Calculations on Cs2Cu2ZrSe4 (C222) with r2SCAN+rVV10 yield a shear modulus G of 20.3 GPa and a modulus of elasticity of 50 GPa.
With DFT (PBE), we obtain for breithauptite (NiSb) (P6₃/mmc, no. 194) a cell volume per atom of 17.6 A^3/atom. Experiment gives it a volume of 17.22 Å³/atom (diffraction).
With DFT (PBE), we obtain for SrPdPF (P4/nmm) a volumetric mass density of 5.45 g/cc, an E_hull (compound itself excluded from the hull) of 59 meV/atom, an E_coh of 4.43 eV per atom and a total DOS at the Fermi energy of 0.38 per eV per atom.
With r2SCAN+rVV10, we obtain for TiS₃ (P2₁/m, no. 11) a formation enthalpy of -1.16 eV per atom.
With r2SCAN+rVV10, we obtain for RbPdHg3 (P63/mmc) a volumetric mass density of 10.02 g/cc, an E_coh of 1.74 eV per atom and a total DOS at the Fermi energy of 0.333 per eV per atom.
With DFT (PBE), we obtain for V₂Rh₄GeAs (P4/mmm, no. 123) a volumetric mass density of 9.80 g/cc, an E_coh of 5.46 eV per atom and a total DOS at the Fermi energy of 0.81 per eV per atom.
With HSE06 hybrid DFT, we obtain for Lu4Hf3N4S6 (Pm) a cell volume per atom of 18.4 A^3/atom.
Calculations on Pb2SnSe2Te (Imm2) with HSE06 hybrid DFT yield a calculated min. direct gap of 0.317 eV.
With rev-vdW-DF2, we obtain for HfSiTe (P4/nmm) an isolated-layer ionization energy IE (work function if metallic) of 4.86 eV, a total magnetic moment per area of an isolated single layer of 0 μB per nm², a calculated ΔEg (free-standing 1L − bulk) of 0.00 eV and a vacuum level offset ΔE_vac between the two sides of an isolated layer of 0.00 eV.
With r2SCAN meta-GGA, we obtain for InGa5N6 (P3m1) (+3% biaxial strain in the (0001) plane) a directional harmonic mean hole mass ⟨1/mh*⟩⁻¹ of 0.583 m_e, a strain energy per atom of 24.68 meV/atom and an average in-plane normal stress (+ tensile, − compressive) of 10.45 GPa.
With HSEsol, we obtain for CsCu₃S₂ (P-3m1, no. 164) a calculated Eg of 2.61 eV.
Calculations on Ti₂TcAg (P4/mmm, no. 123) with anisotropic Eliashberg theory in PBEsol yield a superconducting transition temperature from anisotropic Eliashberg theory of 2.1 K.
With r2SCAN meta-GGA, we obtain for LiNiSb (R-3m) a calculated Eg of 0.00 eV.
Calculations on face-centered tetragonal In (at 0.5 GPa) with PET-OMAD-S (machine-learned potential) (remark: doubtful) yield a cell volume per atom of 25.3 A^3/atom. Experimentally, In (I4/mmm) at ambient pressure has a volume of 25.49 Å³/atom (diffraction).
With r2SCAN meta-GGA, we obtain for Li₂AuVS₄ (P-42m, no. 111) a cell volume per atom of 25.3 A^3/atom.
Calculations on NaCoAlF₆ (R3, no. 146) with r2SCAN+U yield a formation enthalpy of -3.17 eV per atom.
Calculations on an ultrathin sheet of 14H-CdI₂ (2 layers) with PET-OMat-S+D3(BJ) (machine-learned potential) yield a cleaving energy of 0.22 J/m^2.
With DFT-LDA, we obtain for a sheet of ZrSSe (two layers, turned 180°, Se over S) an adhesion energy between the two layers of 0.113 J/m^2.
Calculations on Cs₂S₃ (Cmc2₁, no. 36) with r2SCAN+rVV10 yield a magnetization M of 0.00 μB per atom.
With r2SCAN meta-GGA, we obtain for TaVC2 (P-6m2) (on the lattice of TaNbC2) (remark: doubtful) an orientationally averaged unscreened plasma frequency of 3.449 eV, a basal-plane Drude plasma energy ħω_p of 3.585 eV, an unscreened plasma frequency along c of 3.159 eV, an orientation-averaged ρλ product of 16.95 10⁻¹⁶ Ω m², a product of resistivity and electron mean free path in the ab plane of 16.31 10⁻¹⁶ Ω m² and a c-axis resistivity–mean free path product of 18.39 10⁻¹⁶ Ω m².
Calculations on Rh₂ZrGa (I4/mmm, no. 139) with r2SCAN meta-GGA yield a calculated Eg of 0.00 eV.
Calculations on Cu₃Fe₅S₈ (Pmc2₁, no. 26) with r2SCAN linear response yield a Curie-Weiss temperature from linear response of -866 K.
With r2SCAN meta-GGA, we obtain for VSiB (I4₁/amd, no. 141) a cell volume per atom of 9.9 A^3/atom.
Calculations on Ti₂CuAg (P4/mmm, no. 123) with DFT (PBE) (remark: doubtful) yield an average Fermi velocity of 2.973 10⁵ m/s.